1. Cs2Na2BaSb2 [R-3m], element: Ba: r²SCAN+rVV10, harmonic, at constant volume isochoric heat capacity at 298 K from r2SCAN harmonic lattice dynamics 171.5 J/(mol K)
2. rocksalt ScP: PET-OMAD-S (machine-learned potential) mean coefficient of linear thermal expansion at T = 300 K 11.31 ppm/K, macroscopic Grüneisen parameter at 300 K 1.659, heat capacity at 300 K under constant pressure 44.82 J/(mol K), absolute entropy at 298.15 K 46.84 J/(mol K)
3. Li2RhAl [F-43m, #216]: PET-OMAD-S (machine-learned potential) lowest zone-center optical phonon frequency (negative if imaginary) 234.5 cm-1, mean coefficient of linear thermal expansion at T = 300 K 13.60 ppm/K, macroscopic Grüneisen parameter at 300 K 1.290, heat capacity at 300 K under constant pressure 85.44 J/(mol K), absolute entropy at 298.15 K 91.92 J/(mol K)
4. RuTe2 [Pa-3]: PBEsol lowest zone-center optical phonon frequency (negative if imaginary) 100.9 cm-1, mean coefficient of linear thermal expansion at T = 300 K 6.989 ppm/K, macroscopic Grüneisen parameter at 300 K 1.521, heat capacity at 300 K under constant pressure 71.25 J/(mol K), absolute entropy at 298.15 K 96.48 J/(mol K); vs measured: heat capacity 72.42 J/(mol K) (powder, 298.15 K, adiabatic calorimetry), standard entropy 94.95 J/(mol K) (powder, 298.15 K, adiabatic calorimetry)
5. Pd2Ga3 [P-3m1, #164]: PBEsol, quasi-harmonic to first order, at constant pressure, with the electrons' part, if any isobaric heat capacity Cp at 300 K (PBEsol) 123.5 J/(mol K)
6. MoAs [I41md]: PBEsol lowest zone-center optical phonon frequency (negative if imaginary) 125.0 cm-1, mean coefficient of linear thermal expansion at T = 300 K 6.300 ppm/K, macroscopic Grüneisen parameter at 300 K 1.570, heat capacity at 300 K under constant pressure 47.16 J/(mol K), absolute entropy at 298.15 K 56.86 J/(mol K)
7. LiSi [I41/a, #88]: PBEsol, quasi-harmonic to first order, at constant pressure, with the electrons' part, if any isobaric heat capacity Cp at 300 K (PBEsol) 43.4 J/(mol K)
8. rocksalt NaBr, P = 2 GPa: PBEsol mean coefficient of linear thermal expansion at T = 300 K 26.84 ppm/K, macroscopic Grüneisen parameter at 300 K 1.515, heat capacity at 300 K under constant pressure 49.90 J/(mol K), absolute entropy at 298.15 K 79.90 J/(mol K); vs measured: NaBr (Fm-3m) at ambient pressure: linear thermal expansion coefficient 42 10⁻⁶/K (300 K), heat capacity 51.38 J/(mol K) (298 K), standard entropy 86.8 J/(mol K) (298 K); NaBr (rock salt, Fm-3m) at ambient pressure: Grüneisen parameter 1.733 (295 K)